Simulation summary

We ran r2SCAN+rVV10 on tetragonal indium monobismuthide (P4/nmm) and found that its volume is 30.5 Å³ per atom. Experiment gives InBi (P4/nmm) a volume of 29.88 Å³/atom (diffraction).

When hexagonal SnVF4 (P63/mmc) is calculated with r2SCAN+U+rVV10, the volume is 13.3 Å³ per atom.

We ran DFT-r2SCAN on triclinic NbPd4Au2 (P1) and found that its volume is 15.9 Å³ per atom.

We ran DFT-PBEsol on monoclinic ordered In0.5Ga0.25Al0.25Sb (Pm) and found that its volume is 31.7 Å³ per atom.

We ran DFT-r2SCAN on Mg2Hg4MnZnTe8 (I-42m) and found that its volume is 33.6 Å³ per atom.

We ran DFT-HSE06 on monoclinic Pb5HgSe6 (C2/m) and found that its volume is 28.5 Å³ per atom.

When a random alloy of Mg1.238Pd0.762Si (Fm-3m) is calculated with DFT-r2SCAN (remark: The cell didn't keep the structure that is given, since its atoms moved up to 1.2 Å from their sites, so its values are those of a distorted form), the volume is 18.6 Å³ per atom.

We ran DFT-r2SCAN on tetragonal SrTi2As2O (P4/mmm) and found that its volume is 19.1 Å³ per atom.

When triclinic C12H11NO3 (P-1) is calculated with r2SCAN+rVV10, the volume is 8.9 Å³ per atom.

We ran DFT-HSE06 on orthorhombic LiMg14InSeS15 (Amm2) and found that its volume is 17.8 Å³ per atom.

We ran DFT-PBEsol on orthorhombic ZrCoP (Pnma) and found that its volume is 13.5 Å³ per atom.

We ran DFT-r2SCAN on trigonal Ba2SrO3 (P-3m1) and found that its volume is 19.9 Å³ per atom.